Calculations on TiW3P4 [Pm, no. 6] with r2SCAN yield a calculated E_gap of 0.00 eV.
With HSE06, we obtain for Ru2Ir3Ag [P4/mmm, no. 123] a calculated E_gap of 0.00 eV.
With LDA, we obtain for YGe3 [Cmcm, no. 63] (+1% equibiaxial strain in (100)) a calculated E_gap of 0.00 eV.
With PBEsol+DMFT, we obtain for Ti5Al [Cmmm, no. 65] a calculated E_gap of 0.00 eV.
With r2SCAN, we obtain for MgHgSeS [P3m1] a calculated E_gap of 0.81 eV.
With HSE06, we obtain for ZnAl10O16 [R3m] a calculated E_gap of 6.46 eV.
Calculations on a (010)-oriented Ba3In2Ge2 surface [Immm, no. 71] (10.1 Å thick) with HSE06 yield a calculated E_gap of 0.00 eV.
Calculations on Ra2Ag5CmS6 [C2/m, no. 12] with HSE06 yield a calculated E_gap of 2.25 eV.
Calculations on herzenbergite (stannous sulfide) (+3% (100) biaxial strain, out-of-plane dimension fixed) with PBEsol (remark: doubtful: it relaxed to a cell whose proportions differ from the given one's by over 8%) yield a calculated E_gap of 0.88 eV. In experiments on unstrained SnS (alpha-SnS, orthorhombic Pnma), the band gap is 1.05 eV.
Calculations on SmAgO2 [R-3m, no. 166] with HSE06 (remark: 4f levels left out) yield a calculated E_gap of 3.87 eV.
Calculations on Sr2NiH5 [I4mm] with r2SCAN yield a calculated E_gap of 0.00 eV.
With HSE06, we obtain for C13H11BrN2O3S [P21, no. 4] a calculated E_gap of 2.95 eV.
Calculations on Pd6InSb [P-6m2, no. 187] with HSE06 yield a calculated E_gap of 0.00 eV.
Calculations on LaSc(PO4)2 [P-3m1, no. 164] with HSE06 yield a calculated E_gap of 5.86 eV.
Calculations on MgB2C2 [Pnnm, no. 58] (pressurized to 15 GPa) with HSE06 yield a calculated E_gap of 1.73 eV.
Calculations on Ge3Sc2Se3Te3 [R3m] with SCAN+rVV10 yield a calculated E_gap of 0.00 eV.
With CAM-B3LYP, we obtain for yttrium manganate [P63cm, no. 185] (structure optimized with r2SCAN+U) a calculated E_gap of 5.88 eV. In experiments on it, the optical gap is 1.35 eV (powder, absorption edge).
Calculations on Li2RuF6 [P42/mnm, no. 136] with HSE06 yield a calculated E_gap of 2.65 eV.
With MS2, we obtain for Cd2Re2O7 [Fd-3m, no. 227] a calculated E_gap of 0.00 eV. Measurements on it find a band gap of 0 eV (pyrochlore, a metal, no gap).
Calculations on LiAgP2 [Cc, no. 9] with N12 yield a calculated E_gap of 0.18 eV.
Calculations on CuBS2 [P21, no. 4] (+1.5% [001] uniaxial strain, lateral dimensions fixed) with HSE06 yield a calculated E_gap of 2.28 eV. When unstrained CuBS2 (I-42d) is measured, the band gap is 3.61 eV (powder, UV-Vis diffuse reflectance).
With LDA, we obtain for Sc3CuPt [P2/m] (1 + 1 superlattice) a calculated E_gap of 0.00 eV.
Calculations on SiSn [P63mc, no. 186] (pressurized to 4 GPa) with GW (G0W0 from PBE) yield a calculated E_gap of 0.77 eV.
Calculations on double perovskite LiLa2TaO6 (pressurized to 6 GPa) with HSE06 yield a calculated E_gap of 5.66 eV.